DFT results

ScCu2InO4 in P2/m, #10, biaxial ε_∥ = +1%, (001) plane / WC / computed band gap 1.21 eV
Ruddlesden–Popper Ba3Zr2O7 / DFT-r2SCAN (remark: without LO-TO splitting) / highest zone-center phonon frequency 660 cm-1
YbMgSc4O8 in F-43m, #216 / DFT-PBE / net magnetic moment 0.00 μB/atom
LiSn in Pm-3m, #221 / DFT-r2SCAN / density 5.20 g/cm³ / cohesive energy 2.72 eV/atom / states at Fermi level 0.30 per eV per atom
AlBP2 in R3m, +2% uniaxial strain along [11-20] / PET-OMat-S (machine-learned potential) / mean lattice thermal conductivity at 300 K 50.16 W/(m K) / lattice thermal conductivity across the c axis at 300 K 46.94 W/(m K) / lattice thermal conductivity along the c axis at 300 K 56.60 W/(m K) / mean lattice thermal conductivity at 300 K with a single isotope of each element 50.70 W/(m K)
Ga2AsN in P-4m2, #115 / PET-OMAD-S (machine-learned potential) / shear modulus (Hill average) 60.50 GPa / Young's modulus (Hill average) 152.0 GPa / elastic constant C11 211.4 GPa / elastic constant C12 35.08 GPa / elastic constant C13 66.14 GPa / elastic constant C33 176.3 GPa
LiMgIn4 in P4/mmm / r2SCAN, for the best-conducting or the mean polarisation / energy of the lowest plasmon for the best-conducting or the mean polarisation 11.50 eV
CaMgSn in Pnma, #62 / DFT-r2SCAN / volume 26.9 Å³/atom; vs measured: volume 26.68 Å³/atom (diffraction)
Sc2TaBiO8 in I-4, #82 / DFT-PBEsol / computed band gap 1.49 eV
Ca2As in I4/mmm, #139 / DFT-PBEsol / elastic constant C44 29.69 GPa / Poisson's ratio (Hill average) 0.184 / longitudinal speed of sound in a polycrystal 5.090 km/s / transverse speed of sound in a polycrystal 3.167 km/s / elastic Debye temperature 349.0 K
NbSCl in R3m, #160 / r2SCAN+rVV10 / net magnetic moment 0.00 μB/atom
CuZn2Ga in Pnma, #62 / DFT-r2SCAN / net magnetic moment 0.00 μB/atom
TiSnS2Se2 in C2/m, sheet, 1 layer / PBE+D3(BJ) / cleavage energy 0.38 J/m2
ScGaN2 in R-3m / PBEsol on HSE06 bands + SOC (remark: doubtful) / electron mobility at 300 K (mean over directions) 274.3 cm²/(V s) / electron mobility at 300 K (in the basal plane) 265.3 cm²/(V s) / electron mobility at 300 K (along c) 292.3 cm²/(V s) / hole mobility at 300 K (mean over directions) 114.8 cm²/(V s) / hole mobility at 300 K (in the basal plane) 53.86 cm²/(V s) / hole mobility at 300 K (along c) 236.8 cm²/(V s)
BiAuBr6 in P-1, #2 / r2SCAN+rVV10 / volume 30.9 Å³/atom
YBi2O4I in P4/mmm / DFT-r2SCAN / density 7.83 g/cm³ / energy above competing phases -58 meV/atom / cohesive energy 4.76 eV/atom
InGaAl2N4 in P3m1, +1% biaxial strain in the (11-20) plane / HSE06@PBE / computed band gap 1.94 eV
Ti2AlC MAX phase in P63/mmc, +1.5% biaxial strain in the (0001) plane / DFT-PBEsol / volume 13.9 Å³/atom
Sc3SnC in Pm-3m / DFT-r2SCAN / phonon-limited resistivity at 300 K along the best direction in r2SCAN 25.51 μΩ cm / ratio of the highest to the lowest resistivity by direction in r2SCAN 1 / phonon-limited resistivity at 77 K by Ziman's formula in r2SCAN 2.27 μΩ cm / rise of the phonon-limited resistivity with temperature at 300 K in r2SCAN 0.411 % per K / Drude lifetime of the electrons at 300 K in r2SCAN 21.2 fs / plasma energy in r2SCAN 3.01 eV
elpasolite Cs2AgSbCl6 / DFT-PBEsol / static dielectric constant 12.7
Ruddlesden-Popper Ba2SnO4 in I4/mmm / DFT-PBEsol / lowest optical phonon at the zone centre (negative if imaginary) 86.31 cm⁻¹ / mean lattice thermal conductivity at 300 K 4.357 W/(m K) / lattice thermal conductivity across the c axis at 300 K 4.651 W/(m K) / lattice thermal conductivity along the c axis at 300 K 3.768 W/(m K) / mean lattice thermal conductivity at 300 K with a single isotope of each element 4.374 W/(m K)
La2IBr2 in C2/m, #12 / r2SCAN+rVV10 / formation energy -1.72 eV/atom
Th3Ge2 in P4/mbm / DFT-r2SCAN / density 10.50 g/cm³ / energy above competing phases -4 meV/atom / cohesive energy 5.87 eV/atom / states at Fermi level 0.83 per eV per atom; vs measured: density 10.54 g/cm³ (Th3Si2 type, X-ray)
Li3TaO4 in Pmn2_1, #31 / DFT-PBE / density 4.74 g/cm³ / energy above competing phases 9 meV/atom / cohesive energy 5.68 eV/atom
TaMoC2 in P-3m1, #164 / DFT (LDA) / volume 10.6 Å³/atom
CaO, P = 12 GPa / DFT-r2SCAN (remark: doubtful: the cell isn't fully relaxed) / computed smallest direct gap 4.504 eV; vs measured: CaO (Fm-3m) at ambient pressure: smallest direct gap 7.08 eV (assigned to Γ though others put the least direct gap at X, at an unstated temperature)
zinc-blende CdTe in F-43m, -3% uniaxial strain along [111] / PET-OMat-S+D3(BJ) (machine-learned potential) / energy relative to the unstrained cell 4.024 meV/atom / uniaxial stress, positive in tension -1.308 GPa
PbAl2O4 in Ama2 / DFT-r2SCAN / net magnetic moment 0.00 μB/atom
TlF in Fm-3m, #225 / r2SCAN+rVV10 / density 8.86 g/cm³ / energy above competing phases 64 meV/atom / cohesive energy 3.44 eV/atom; vs measured: TlF (Pbcm): density 8.23 g/cm³ (277 K), cohesive energy 582 kJ/mol (heats of formation)
WMoN in R3m, #160, lattice fixed to that of TaMoN / DFT (LDA) / density of states within about 0.2 eV of the Fermi level 0.571 states/eV per atom / mean Fermi velocity 4.010 10⁵ m/s
ordered SnS1.5Se0.5 in Pm, #6, 2D sheet, 1-layer / PBEsol+D3(BJ) (remark: doubtful: it includes the strain energy of another functional's geometry) / cleavage energy 0.62 J/m2
CsPbAlTe3 in Cmcm / DFT-r2SCAN / computed least direct gap 1.31 eV